First-principles data

NbWCo10 [P312], 3 GPa by PBEsol+DMFT → Sommerfeld coefficient 85.15 mJ/(mol K²)
GdOsRhSi2 [I-4m2] by DFT-r2SCAN → distance to the convex hull 0.0 meV/atom, E_coh 6.37 eV/atom, electronic DOS g(E_F) 0.31 per eV per atom, band-structure Sommerfeld coefficient γ_band 3.70 mJ/(mol K²), calculated density 10.09 g/cm³, formation enthalpy with spin-orbit coupling -0.981 eV/atom
CuAg2Au [P4/nmm] by DFT-r2SCAN → distance to the convex hull 29 meV/atom, E_coh 3.29 eV/atom, electronic DOS g(E_F) 0.27 per eV per atom, band-structure Sommerfeld coefficient γ_band 2.56 mJ/(mol K²), calculated density 12.45 g/cm³, formation enthalpy with spin-orbit coupling -0.028 eV/atom
Cu2GaTe2Se [Cc] by r2SCAN+rVV10 → distance to the convex hull 15 meV/atom, E_coh 3.47 eV/atom, electronic DOS g(E_F) 0.42 per eV per atom, band-structure Sommerfeld coefficient γ_band 5.94 mJ/(mol K²), calculated density 6.06 g/cm³, formation enthalpy with spin-orbit coupling -0.299 eV/atom
CoRu [Pmma] by r2SCAN+DMFT at 600 K with a fixed double counting → DMFT magnetic-ion character of the band-edge states (lesser of the two edge values, 0 if there is no gap or a broad band defines it) 0.00 %, electronic heat capacity coefficient by DMFT 12.8 mJ/(mol K²)
HfNb2Au6 [R-3m] by DFT-r2SCAN → distance to the convex hull 27 meV/atom, E_coh 4.71 eV/atom, electronic DOS g(E_F) 0.32 per eV per atom, band-structure Sommerfeld coefficient γ_band 6.84 mJ/(mol K²), calculated density 16.24 g/cm³, formation enthalpy with spin-orbit coupling -0.337 eV/atom
Sc3Fe2Sn4 [C2/m] by DFT-r2SCAN → distance to the convex hull 102 meV/atom, E_coh 4.19 eV/atom, electronic DOS g(E_F) 0.45 per eV per atom, band-structure Sommerfeld coefficient γ_band 9.45 mJ/(mol K²), calculated density 6.27 g/cm³, formation enthalpy with spin-orbit coupling -0.366 eV/atom
Hf2MoRu [P4/mmm] by DFT-PBEsol → standard entropy at 298.15 K 145.68 J/(mol K)
Ho8CoIn3 [P6_3mc] by DFT-r2SCAN → distance to the convex hull 0.0 meV/atom, electronic DOS g(E_F) 0.08 per eV per atom, band-structure Sommerfeld coefficient γ_band 2.2 mJ/(mol K²), calculated density 9.02 g/cm³, non-4f contribution to the total magnetic moment 0.00 μB per formula unit
LaNi4Zn [Cmmm] by DFT-r2SCAN → distance to the convex hull 0.0 meV/atom, E_coh 4.31 eV/atom, electronic DOS g(E_F) 0.64 per eV per atom, band-structure Sommerfeld coefficient γ_band 9.06 mJ/(mol K²), calculated density 8.39 g/cm³
PdSn4 with Au on 1 of 4 Pd sites by DFT-r2SCAN → volumetric change from elements to compound -2.88 %, formation energy -0.207 eV/atom, energy relative to competing phases 0.0068 eV/atom
NbPd4Au2 [P1] by DFT-r2SCAN → distance to the convex hull 50 meV/atom, E_coh 4.50 eV/atom, electronic DOS g(E_F) 0.52 per eV per atom, band-structure Sommerfeld coefficient γ_band 8.61 mJ/(mol K²), calculated density 13.62 g/cm³, formation enthalpy with spin-orbit coupling -0.271 eV/atom
SiO2 [C2221] by DFT-r2SCAN → softest optical mode frequency at q = 0 (negative if unstable) 52.48 cm^-1, average linear thermal expansion coefficient at 300 K 22.37 ppm/K, thermodynamic Grüneisen parameter γ_th at 300 K 0.755, molar heat capacity at constant pressure and 300 K 45.09 J/(mol K), standard entropy at 298.15 K 46.86 J/(mol K) [lab value: SiO2 (alpha quartz, P3121): standard entropy 41.84 J/(mol K); SiO2 (amorphous): linear thermal expansion coefficient 0.5 10⁻⁶/K (298 K); SiO2 (amorphous, glass): heat capacity 45.3 J/(mol K) (311 K); SiO2 (quartz, P3121): Grüneisen parameter 0.71 (298 K)]
CaPd6Cu6 [Immm] by DFT-r2SCAN → distance to the convex hull 0.0 meV/atom, E_coh 4.11 eV/atom, electronic DOS g(E_F) 0.28 per eV per atom, band-structure Sommerfeld coefficient γ_band 8.7 mJ/(mol K²), calculated density 9.50 g/cm³
Pt2Co3Ru3Al8 [I4/mmm] by PBEsol+DMFT → Sommerfeld coefficient 9.26 mJ/(mol K²)
L12 TiCo3 [Pm-3m], uniaxially strained by +1.5% along [111], zero transverse strain by PBEsol+DMFT → Sommerfeld coefficient 23.420 mJ/(mol K²)
beta-gallium(III) nitride (GaN) by DFT-r2SCAN → average linear thermal expansion coefficient at 300 K 3.602 ppm/K, thermodynamic Grüneisen parameter γ_th at 300 K 0.833, molar heat capacity at constant pressure and 300 K 35.10 J/(mol K), standard entropy at 298.15 K 31.88 J/(mol K) [lab value: GaN (2H, P63mc): linear thermal expansion coefficient 5.6 10⁻⁶/K; GaN (P63mc): heat capacity 35.4 J/(mol K) (single crystal, 298 K, DSC), standard entropy 36.4 J/(mol K) (at 298 K, by low-temperature heat-capacity calorimetry)]
Mg8Au2In3 [Cmmm] by DFT-r2SCAN → distance to the convex hull 41 meV/atom, E_coh 2.41 eV/atom, electronic DOS g(E_F) 0.35 per eV per atom, band-structure Sommerfeld coefficient γ_band 10.9 mJ/(mol K²), calculated density 5.18 g/cm³, formation enthalpy with spin-orbit coupling -0.286 eV/atom
VCr2Mn [F-43m] by DFT-r2SCAN → distance to the convex hull 30 meV/atom, E_coh 3.80 eV/atom, electronic DOS g(E_F) 0.19 per eV per atom, band-structure Sommerfeld coefficient γ_band 1.76 mJ/(mol K²), calculated density 6.64 g/cm³
InAl2P2Sb [Imm2] by DFT-PBEsol → softest optical mode frequency at q = 0 (negative if unstable) 55.16 cm^-1, average linear thermal expansion coefficient at 300 K 3.704 ppm/K, thermodynamic Grüneisen parameter γ_th at 300 K 0.502, molar heat capacity at constant pressure and 300 K 132.78 J/(mol K), standard entropy at 298.15 K 174.90 J/(mol K)
cobalt monosilicide (CoSi) [C2/m] by DFT-PBEsol (remark: doubtful: it relaxed to a cell whose proportions differ from the given one's by over 8%) → standard entropy at 298.15 K 48.18 J/(mol K) [lab value: CoSi (P213): standard entropy 42.7 J/(mol K) (298 K)]
cesium dihydrogen phosphite (CsH2PO3) [P2_1/c] by DFT-r2SCAN → lattice vibrational entropy at 50 K 31.5 J/(mol K), lattice vibrational entropy at 100 K 69.3 J/(mol K), lattice vibrational entropy at 200 K 120.4 J/(mol K), lattice vibrational entropy at 298 K 156.8 J/(mol K), lattice vibrational entropy at 600 K 238.7 J/(mol K), lattice vibrational entropy at 1000 K 311.5 J/(mol K)
Ba6P2NS [P2_1/c] by r2SCAN+rVV10 → distance to the convex hull 84 meV/atom, E_coh 4.08 eV/atom, electronic DOS g(E_F) 0.27 per eV per atom, band-structure Sommerfeld coefficient γ_band 6.5 mJ/(mol K²), calculated density 4.66 g/cm³
(110) Co2PtCu2 surface [Immm], 4.2 Å thin film by PBEsol+DMFT → Sommerfeld coefficient 146.30 mJ/(mol K²)